Calculated properties

formula & symmetry & method & remark & result & experiment \\
\hline
Ca$_{3}$Ga$_{2}$Si$_{3}$O$_{12}$ garnet & - & hybrid DFT (HSE06) & - & computed E$_{g}$^dir 6.51 eV; computed band gap including spin-orbit coupling 6.51 eV & - \\
C15H9ClO & P21 & hybrid DFT (HSE06) & - & computed E$_{g}$^dir 2.46 eV; computed band gap including spin-orbit coupling 2.46 eV & - \\
C$_{21}$H$_{15}$N$_{3}$O & P$\bar{1}$, No. 2 & hybrid DFT (HSE06) & - & computed E$_{g}$^dir 3.08 eV; computed band gap including spin-orbit coupling 3.02 eV & - \\
BaCuSb & I4$_{1}$md, No. 109 & hybrid DFT (HSE06) & - & computed E$_{g}$^dir 0.83 eV; computed band gap including spin-orbit coupling 0.73 eV; computed E$_{g}$^dir (with SOC) 0.78 eV & - \\
Rb$_{2}$KNpO$_{5}$ & Immm, No. 71 & hybrid DFT (HSE06) & - & computed E$_{g}$^dir 3.13 eV; computed band gap including spin-orbit coupling 2.60 eV; computed E$_{g}$^dir (with SOC) 2.73 eV & - \\
CuS$_{2}$O$_{6}$F$_{2}$ (copper(II) fluorosulfate) & P$\bar{1}$, No. 2 & hybrid DFT (HSE06) & - & computed E$_{g}$^dir 4.18 eV & - \\
C$_{14}$H$_{12}$MnN$_{2}$O$_{6}$ & P2$_{1}$/c, No. 14 & hybrid DFT (HSE06) & - & computed E$_{g}$^dir 2.58 eV & - \\
Na$_{5}$Ce$_{3}$O$_{8}$ & R$\bar{3}$m, No. 166 & hybrid DFT (HSE06) & - & computed E$_{g}$^dir 0.33 eV & - \\
K$_{2}$LiCu$_{3}$F$_{12}$ & C2, No. 5 & hybrid DFT (HSE06) & - & computed E$_{g}$^dir 3.07 eV & - \\
Y$_{2}$Se$_{5}$O$_{13}$ & P$\bar{1}$, No. 2 & hybrid DFT (HSE06) & - & computed E$_{g}$^dir 4.46 eV; computed band gap including spin-orbit coupling 4.45 eV & - \\
CeB$_{2}$O$_{4}$F & Pbca, No. 61 & hybrid DFT (HSE06) & - & computed E$_{g}$^dir 4.66 eV & - \\
AgCu$_{4}$F$_{7}$ & Imm2, No. 44 & DFT (r2SCAN) & - & computed E$_{g}$^dir 0.46 eV & - \\
NaSmS$_{2}$ & R$\bar{3}$m, No. 166 & GW (G₀W₀@r2SCAN) & 4f levels left out & computed E$_{g}$^dir 4.61 eV; Z(VBM) 0.77; quasiparticle weight at the conduction band minimum 0.81 & - \\
RbCd(SCN)3 & P21/c & hybrid DFT (HSE06) & - & computed E$_{g}$^dir 4.48 eV; computed band gap including spin-orbit coupling 4.48 eV & - \\
Hg$_{2}$PBr & Pmma, No. 51 & hybrid DFT (HSE06) & - & computed E$_{g}$^dir 1.95 eV; computed band gap including spin-orbit coupling 1.98 eV; computed E$_{g}$^dir (with SOC) 2.01 eV & - \\
CrHfTaO$_{6}$ & P4$_{2}$nm, No. 102 & hybrid DFT (HSE06) & - & computed E$_{g}$^dir 4.27 eV; computed band gap including spin-orbit coupling 4.10 eV & - \\
CdCl2 & R-3m & r2SCANh & - & computed E$_{g}$^dir 5.11 eV & band gap = 6.4 eV (single crystal, near-normal-incidence reflectance) \\
Cs3HS2O8 & C2/m & hybrid DFT (HSE06) & - & computed E$_{g}$^dir 7.24 eV; computed band gap including spin-orbit coupling 7.24 eV & - \\
TlAl$_{3}$Te$_{5}$ & R32, No. 155 & hybrid DFT (HSE06) & - & computed E$_{g}$^dir 2.08 eV & - \\
α-cobalt(II) iodide & P$\bar{3}$m1, No. 164 & RPBE & it relaxed far from the starting structure & computed E$_{g}$^dir 0.45 eV & - \\
Rb$_{2}$Li$_{2}$GeO$_{4}$ & P$\bar{1}$, No. 2 & hybrid DFT (HSE06) & - & computed E$_{g}$^dir 5.47 eV & - \\
Rb2TlRhCl6 & Fm-3m & r2SCAN+rVV10 & - & computed E$_{g}$^dir 1.87 eV; computed band gap including spin-orbit coupling 1.69 eV & - \\
Ra₂Cu(OH)₆ & P2₁/c, monoclinic & hybrid DFT (HSE06) & - & computed E$_{g}$^dir 4.81 eV; computed band gap including spin-orbit coupling 4.15 eV & - \\
CuInTeS & I2$_{1}$2$_{1}$2$_{1}$, No. 24 & hybrid DFT (HSE06) & - & computed E$_{g}$^dir 0.79 eV & - \\
Y₃In₃USe₈ (yttrium indium uranium selenide) & R3̄m, rhombohedral & hybrid DFT (HSE06) & - & computed E$_{g}$^dir 1.28 eV & - \\
KHg$_{2}$F$_{8}$ & C2/m, No. 12 & hybrid DFT (HSE06) & - & computed E$_{g}$^dir 0.22 eV; computed band gap including spin-orbit coupling 0.19 eV & - \\
Zn2PaNpO8 & C2/m & hybrid DFT (HSE06) & - & computed E$_{g}$^dir 2.48 eV; computed band gap including spin-orbit coupling 2.19 eV; computed E$_{g}$^dir (with SOC) 2.19 eV & - \\
NaPbF$_{5}$ & C2/c, No. 15 & hybrid DFT (HSE06) & - & computed E$_{g}$^dir 5.00 eV; computed band gap including spin-orbit coupling 4.90 eV; computed E$_{g}$^dir (with SOC) 5.01 eV & - \\
BaCd$_{2}$F$_{6}$ & P$\bar{3}$1m, No. 162 & hybrid DFT (HSE06) & - & computed E$_{g}$^dir 6.42 eV; computed band gap including spin-orbit coupling 6.22 eV & - \\
RbCaCrO$_{4}$ & P2$_{1}$/m, No. 11 & hybrid DFT (HSE06) & - & computed E$_{g}$^dir 2.27 eV & - \\
BiCuOSe (bismuth copper oxyselenide) & P4/nmm, No. 129 & DFT (r2SCAN) & - & computed E$_{g}$^dir 0.62 eV & - \\
Mg4W2O9 & C2/c & r2SCAN+U & - & computed E$_{g}$^dir 1.66 eV; computed band gap including spin-orbit coupling 1.56 eV & - \\